strontium hexaferrite (SrFe12O19): theory against experiment

Volume: experiment: 10.39 Å³/atom (diffraction); 10.81 Å³/atom (293 K, diffraction) | calculated: LAK 11 Å³/atom; rVV10 9.93 Å³/atom; DFT-PBEsol 9.2 Å³/atom; r2SCANh 10.68 Å³/atom; DFT (r2SCAN) 10.67 Å³/atom; DFT-PBE 10.33 Å³/atom; hybrid DFT (HSE06) 10.77 Å³/atom; BLYP 10.77 Å³/atom; r2SCAN+D4 10.61 Å³/atom; r2SCAN+rVV10 10.58 Å³/atom; HSEsol 10.49 Å³/atom; DFT (LDA) 8.84 Å³/atom; PBE+U 11.19 Å³/atom; PBE0 10.77 Å³/atom
Poisson's ratio: experiment: 0.28 (ceramic, 296 K) | calculated: r2SCAN+U 0.32
Direct gap: experiment: 1.7 eV (smallest direct gap) | calculated: r2SCAN+D4 1.19 eV; DFT (r2SCAN) 1.22 eV; PBE+U 1.67 eV; revPBE 0.40 eV; PBE0 3.86 eV; B3LYP 3.10 eV; r2SCAN0 4.48 eV; r2SCANh 2.55 eV; r2SCAN+U 2.15 eV; r2SCAN+rVV10 1.17 eV; HSEsol 2.94 eV; hybrid DFT (HSE06) 3.04 eV; LAK 1.68 eV; RPBE 0.47 eV